Calculated properties

crystal	symmetry	case	expt.	theory	remark	result
amorphous Sb–Te (50 at.% Sb and 50 at.% Te)	-	-	-	r2SCAN+rVV10	a learned potential made the glass; this method failed its lab check; its conductivities tend to be low	harmonic (Allen-Feldman) thermal conductivity at 100 K 0.153 W/(m·K); harmonic (Allen-Feldman) thermal conductivity at 150 K 0.159 W/(m·K); harmonic (Allen-Feldman) thermal conductivity at 200 K 0.162 W/(m·K); harmonic (Allen-Feldman) thermal conductivity at 250 K 0.163 W/(m·K); harmonic (Allen-Feldman) thermal conductivity at 400 K 0.164 W/(m·K); harmonic (Allen-Feldman) thermal conductivity at 500 K 0.164 W/(m·K)
cubic CoGa(110)/monoclinic AlGa₃N₄(010) [wurtzite (11-20)] interface	-	-	-	r2SCAN+rVV10	this method failed a lab check: work of separation	work per unit area to separate the interface into two free surfaces 1.61 J/m2
YBi3V4O16	C222	-	-	r2SCAN meta-GGA	-	average electron effective mass 2.20 m0
HfRhBi	F-43m	-	-	N12	-	incompressibility 136 GPa
LiAlSi	F-43m	electrons	-	HSE06+SOC	-	maximum power factor divided by relaxation time at 300 K 7.7 ×10¹⁰ W/(m K² s); maximum power factor divided by relaxation time at 600 K 21 ×10¹⁰ W/(m K² s); maximum power factor divided by relaxation time at 900 K 43 ×10¹⁰ W/(m K² s)
CaAg2F12	P-4m2	-	-	r2SCAN+rVV10	-	average electron effective mass 1.40 m0
zinc-blende SiGe	F-43m	P on Ge's site next to a vacancy of Ge, an ordered alloy	-	HSE06 hybrid DFT	P_Ge–v_Ge(+1) can rearrange into a lower defect; P_Ge–v_Ge can rearrange into a lower defect; v_Ge(0) can rearrange into a lower defect	pairing energy for P_{Ge}⁺ + Va_{Ge}⁰ → (P_{Ge}–Va_{Ge})⁺ (positive if bound) 0.14 eV
zinc metagermanate	Pnma, no. 62	neutral vacant Zn site, zinc-rich environment	-	r2SCAN meta-GGA	-	E_f 6.19 eV
copper antimony disulfide	Pnma, no. 62	at 3 gigapascals	CuSbS2 (Pnma) at ambient pressure: volume 20.70 Å³/atom (diffraction)	GGA-PBEsol	-	cell volume per atom 19.2 Å³/atom
CuAgCo₂	R-3m, no. 166	magnetic moments in a 90° spiral	-	WC	-	mean density of states in a window of roughly ±0.4 eV centred on EF 1.458 states/eV per atom; largest local spin magnetic moment μ_spin 1.459 μ_B
AgSbTeO₆	P-31c, no. 163	at T = 600 K	-	r2SCAN meta-GGA	-	median group velocity of heat-carrying phonons along the direction of lowest thermal conductivity 1.1 km/s; median relaxation time of heat-carrying phonons along the lowest-κ direction 3.0 ps
ScCa₃Ba₄Sb₄	I-42m, no. 121	-	-	GGA-PBEsol	doubtful: the average over energy may be far from the value at the Fermi level itself, and can even change the other way	mean density of states in a window of roughly ±0.4 eV centred on EF 1.253 states/eV per atom
Pd₅MgYAs₂	P4/mmm, no. 123	-	-	r2SCAN meta-GGA	-	imaginary dielectric function ε2 (interband only) at 3 eV 10; imaginary dielectric function ε2 (interband only) at 5 eV 5.8
ZnSr₂O₂Br₂	I4/mmm, no. 139	-	-	r2SCAN+rVV10	-	electron effective mass mn* (density of states) 0.40 m0; CB effective density of states at 300 K 6.2e+18 cm^-3; energy separation to the next conduction band 1.09 eV; hole effective mass 0.74 m0; mh* (DOS) 1.9 m0; effective valence band density of states (300 K) 6.4e+19 cm^-3
CaTi2O4-type magnesium chromite	-	-	a = 2.851, b = 9.489, c = 9.679 Å (powder, X-ray diffraction, on the paper's own axes)	HSE06+D3	-	lattice parameter a 2.822 Å; b-axis length 9.406 Å; unit-cell edge length c 9.578 Å
NaTa0.75Nb0.25O3/Ba0.5Pb0.5TiO3 on Ba0.5Pb0.5TiO3(001)	-	-	-	a dielectric-dependent hybrid+SOC	this method failed a lab check: barrier for electrons	Ec(second layer) - Ec(first layer) -0.248 eV